DFT results

Compound & Space group & Case & measured & Method & Remark & Calculated Eg [eV] \\
\hline
C6H6N2O3 & P-1, triclinic & - & - & r²SCAN+rVV10 & - & 3.47 \\
MgSHI & P6_3mc, hexagonal & - & - & HSE06 & - & 4.31 \\
potassium manganese indium chloride (KMn2InCl8) & C2/m, monoclinic & - & - & r²SCAN+U+rVV10 & - & 3.05 \\
zirconium zinc antimonide (ZrZn2Sb) & I-4m2, tetragonal & - & - & vdW-DF3-opt2 & - & 0.00 \\
SRO (SrRuO3) & P6_3mc, hexagonal & under 20 GPa pressure & SrRuO3 (Pnma) at ambient pressure: band gap 0 eV (a metal, no gap) & PBEsol+DMFT & - & 0.00 \\
Li2CeYF8 & I-4 & - & - & r²SCAN+U & - & 2.08 \\
magnesium fluorosilicate (MgSiF6) & P-31c, trigonal & - & - & HSE06 & - & 10.33 \\
Rb3VCO8 & Cm & - & - & PBEsol & - & 2.30 \\
manganese tantalum oxide (Mn3Ta2O8) & I4_1/a, tetragonal & - & - & HSE06 & - & 3.85 \\
mercury thallium lead bromide (HgTl2PbBr4) & C2/m, monoclinic & (010) biaxial strain, ε = -1.5% & - & PBEsol & - & 1.62 \\
rubidium sodium tantalum selenide (RbNa2TaSe4) & I-42m, tetragonal & - & - & r²SCAN+rVV10 & - & 2.34 \\
Zn2TeS & Cm, monoclinic & - & ZnS0.5Te0.5 (alloy): band gap 2.36 eV & DD-RSH-CAM with spin-orbit coupling & - & 2.48 \\
potassium lithium thallium antimonide (KLiTlSb) & R3m, rhombohedral & in the RbLiTlSb lattice & - & HSE12 & - & 0.79 \\
HfNbN2 & P-3m1 & - & - & HISS & - & 0.00 \\
manganese iridium cobalt germanide (MnIrCoGe) & F-43m, cubic & under 6 GPa pressure & - & PBEsol+SOC & - & 0.00 \\
calcium zinc oxysulfide (CaZnOS) & P6_3mc, hexagonal & - & band gap 4.27 eV (powder, diffuse reflectance) & r²SCAN & - & 3.37 \\
Tb2Ba3P4S16 & Pbcn, orthorhombic & - & - & PBEsol & 4f levels left out & 2.25 \\
SrPdAuAsBi & P4/nmm & - & - & HSEsol & - & 0.00 \\
niobium zirconium vanadium selenide (NbZrV2Se8) & P2/m, monoclinic & under 1 GPa pressure & - & PBEsol+DMFT & - & 0.00 \\
strontium lead sulfide (SrPbS2) & P4/mmm, tetragonal & - & - & MVS & - & 0.98 \\
Mg3Hf2TaN6 & C2/m & (100) surface, 19.9 Å film & - & HSE06 & - & 0.00 \\
hafnium tin platinum sulfide (HfSn2PtS8) & C2/m, monoclinic & (100) biaxial strain, ε = +1.5% & - & HSE06 & - & 1.58 \\
BiAuO2 & P21/m & - & - & HSE06 & - & 1.85 \\
silver cadmium indium sulfide (AgCdInS3) & Cm, monoclinic & - & - & HSE06 & - & 1.26 \\